First-principles data

* ZnBe3Se4 in P-43m: r2SCAN meta-GGA phonon entropy Sph(50 K) 16.0 J/(mol K), phonon entropy Sph(100 K) 58.4 J/(mol K), phonon entropy Sph(200 K) 138.4 J/(mol K), phonon entropy Sph(298 K) 200.8 J/(mol K), phonon entropy Sph(600 K) 327.2 J/(mol K), phonon entropy Sph(1000 K) 426.4 J/(mol K)
* YSn3 in Cmcm: r2SCAN meta-GGA E_hull 4 meV/atom, atomisation energy per atom 3.95 eV per atom, electronic density of states at the Fermi level N(EF) 0.33 per eV per atom, band-structure Sommerfeld coefficient γ_band 3.08 mJ/(mol K²), mass per unit volume 6.90 g/cm³, E_form (SOC) -0.476 eV per atom; vs expt.: YSn3 (Pm-3m): formation enthalpy = -209.2 kJ/mol (calorimetry)
* Cu3SnS4 in P-43m, cubic: r2SCAN meta-GGA E_hull 0.0 meV/atom, atomisation energy per atom 3.78 eV per atom, electronic density of states at the Fermi level N(EF) 0.50 per eV per atom, band-structure Sommerfeld coefficient γ_band 9.44 mJ/(mol K²), mass per unit volume 4.73 g/cm³, E_form (SOC) -0.432 eV per atom; vs expt.: Cu3SnS4 (tetragonal, I-42m): density = 4.645 g/cm³ (calculated from X-ray cell)
* HfSi2N4 in C2/c, monoclinic: PET-MAD, harmonic, on a structure that the potential relaxed and DFT didn't ω_upper/ω_lower of the lowest phonon gap (MLIP, 1 if none) 1, zero-point vibrational energy (ZPVE) from a machine-learning interatomic potential 97.1 meV/atom, S_vib (298 K, MLIP) 91.7 J/(mol K)
* SmRu2Si2 in I4/mmm, tetragonal: r2SCAN meta-GGA E_hull 0.0 meV/atom, electronic density of states at the Fermi level N(EF) 0.42 per eV per atom, band-structure Sommerfeld coefficient γ_band 4.95 mJ/(mol K²), mass per unit volume 8.01 g/cm³
* Ca3PuTi4O12 in Pm, monoclinic: r2SCAN+U E_hull 0.0 meV/atom, electronic density of states at the Fermi level N(EF) 0.18 per eV per atom, band-structure Sommerfeld coefficient γ_band 8.6 mJ/(mol K²), mass per unit volume 5.45 g/cm³, E_form (SOC) -3.441 eV per atom
* Y4CuAg2Zn in R-3m: r2SCAN meta-GGA E_hull 20 meV/atom, atomisation energy per atom 3.75 eV per atom, electronic density of states at the Fermi level N(EF) 0.58 per eV per atom, band-structure Sommerfeld coefficient γ_band 10.96 mJ/(mol K²), mass per unit volume 6.37 g/cm³
* Co2Pt in Pnma, orthorhombic: PBEsol+DMFT electronic specific heat coefficient Cel/T 65.55 mJ/(mol K²)
* ZrNbMo in Imma, orthorhombic: r2SCAN meta-GGA E_hull 16 meV/atom, atomisation energy per atom 5.99 eV per atom, electronic density of states at the Fermi level N(EF) 0.92 per eV per atom, band-structure Sommerfeld coefficient γ_band 6.48 mJ/(mol K²), mass per unit volume 8.09 g/cm³
* NaGe3P3 in Pmc21, orthorhombic: r2SCAN meta-GGA phonon entropy Sph(50 K) 21.0 J/(mol K), phonon entropy Sph(100 K) 64.4 J/(mol K), phonon entropy Sph(200 K) 144.2 J/(mol K), phonon entropy Sph(298 K) 203.7 J/(mol K), phonon entropy Sph(600 K) 318.5 J/(mol K), phonon entropy Sph(1000 K) 406.0 J/(mol K)
* NbPt2S2Se4 in P3m1, trigonal: PBEsol+DMFT electronic specific heat coefficient Cel/T 8.883 mJ/(mol K²)
* Tl2MnSb2Se6 in C2/m, monoclinic: r2SCAN+rVV10 E_hull 51 meV/atom, atomisation energy per atom 3.14 eV per atom, electronic density of states at the Fermi level N(EF) 0.44 per eV per atom, band-structure Sommerfeld coefficient γ_band 11.3 mJ/(mol K²), mass per unit volume 6.52 g/cm³, E_form (SOC) -0.393 eV per atom
* NbFe6Al6 in Immm, orthorhombic: r2SCAN meta-GGA E_hull 33 meV/atom, atomisation energy per atom 4.58 eV per atom, electronic density of states at the Fermi level N(EF) 0.59 per eV per atom, band-structure Sommerfeld coefficient γ_band 18.1 mJ/(mol K²), mass per unit volume 5.62 g/cm³
* Y5RhAu4 in P4/mmm: r2SCAN meta-GGA E_hull 39 meV/atom, atomisation energy per atom 4.87 eV per atom, electronic density of states at the Fermi level N(EF) 0.53 per eV per atom, band-structure Sommerfeld coefficient γ_band 12.4 mJ/(mol K²), mass per unit volume 9.89 g/cm³, E_form (SOC) -0.922 eV per atom
* a-Ti-La-Nb-O (cation ratio Ti:La:Nb = 79:13:8): r2SCAN+rVV10 (remark: a learned potential made the glass) phonon entropy at 300 K 2.18 k_B per atom, ZPE 72.1 meV/atom
* HfSiC2 in P63mc, hexagonal: PET-OMAD-S (machine-learned potential) softest optical mode frequency at q = 0 (negative if unstable) 46.01 cm⁻¹, linear CTE α_avg (300 K) 4.179 10⁻⁶/K, basal-plane linear expansion coefficient α⊥ at 300 K 8.532 10⁻⁶/K, c-axis coefficient of thermal expansion (CTE) at 300 K -4.527 10⁻⁶/K, average Grüneisen parameter at 300 K 0.943, molar heat capacity at constant pressure and 300 K 69.92 J/(mol K)